DFT results

formula, space group, system, method, remark, result, experiment
RuYCaSrO6, Pc, absolute temperature 600 K, DFT-r2SCAN, -, phonon frequency below which 50% of the heat is carried 58 1/cm; phonon frequency below which 90% of the heat is carried 188 1/cm, -
AuZnO2, R-3m, -, DFT-r2SCAN, -, size of the O NMR quadrupolar coupling CQ 4.98 MHz; maximum oxygen nuclear quadrupole resonance (NQR) frequency 1.49 MHz, -
C15 Fe2Gd, Fd-3m, "(100)-oriented surface, outermost layer Gd, subsurface 2 Fe and, on the other side, outermost layer 2 Fe, subsurface Gd", DFT-r2SCAN, -, average surface energy 1.59 J m-2; directionally averaged mean tensile surface stress f 0.8 N/m, -
HfRu2Si, P4/mmm, -, DFT-r2SCAN, -, reflectance (λ = 450 nm) 45 %; reflectance (λ = 550 nm) 45 %; reflectance (λ = 633 nm) 45 %; reflectance (λ = 650 nm) 46 %, -
LaCr4Am3O12, Pm, -, r2SCAN+U, -, me* 6.40 m₀, -
NbMg2AcN4, Pmn21, -, DFT-HSE06, -, computed minimum vertical gap between the valence and conduction bands 3.28 eV; computed electronic band gap Eg with SOC included 2.98 eV; computed SOC-corrected minimum direct gap 3.16 eV, -
SrAsO3, P1, -, r2SCAN shifted to the HSE06 gap, -, refractive index at 589 nm for light polarized at 36° to a 1.74; principal refractive index at 589 nm (axis inclined 47° to c) 1.77; index of refraction at 49° to the b-axis for a wavelength of 589 nm 1.79, -
AuBa2P, R-3m, "(11-20)-oriented surface, thickness t = 9.3 Å", HSEsol+SOC, -, surface electron affinity χ 2.47 eV, -
LaSr3Si8, P-4m2, spin-orbit: if heavy, r2SCAN with the coupling to phonons, -, "γ (r2SCAN, with SOC correction if any) 11.59 mJ/(mol K²)", -
Sn3In4O12, P1, "(10-4)-oriented surface, outermost layer 3 O, subsurface O, from the bulk band edges", DFT-r2SCAN, -, surface electron affinity χ 5.53 eV, -
HfSrSi3O9, P-6c2, "La_Sr defect, at the allowed chemical potentials that minimize its formation energy", r2SCAN with HSE06 band edges, -, E_form (EF at midgap) -0.33 eV, -
SnNp3Cs3Se8, R-3m, -, r2SCAN+rVV10, -, 6d-projected local density of states at the Fermi level per eV per neptunium atom 0.14; 5f-projected local density of states at the Fermi level per eV per neptunium atom 0.58; 5s-projected local density of states at the Fermi level per eV per tin atom 0.58; 5p-projected local density of states at the Fermi level per eV per tin atom 0.021; 4p-projected local density of states at the Fermi level per eV per selenium atom 0.22, -
K2Na4Be2O5, P42/mnm, interstitial Na, DFT-HSE06, -, (0/1+) donor level above the valence band 4.00 eV; (0/1+) donor level below the conduction band 0.14 eV, -
VCsI3, P63/mmc, -, DFT-PBEsol, not the ground state, softest optical mode frequency at q = 0 (negative if unstable) 25.37 1/cm, -
α-CdP2, -, [010] axis strained uniaxially by -1.5%, PBEsol+D3(BJ), -, computed minimum vertical band gap 1.759 eV, "unstrained CdP2 (P43212): band gap 2.02 eV (single crystal, 293 K)"
Pb3SnF4Br4, Cm, [010] axis strained uniaxially by -1.6%, r2SCAN+rVV10, "doubtful: the cells may differ in a second way, such as a distortion that only some of them made, so their differences needn't come from the stated change", strain energy per atom 4.029 meV per atom; uniaxial stress (tension positive) -0.940 GPa, -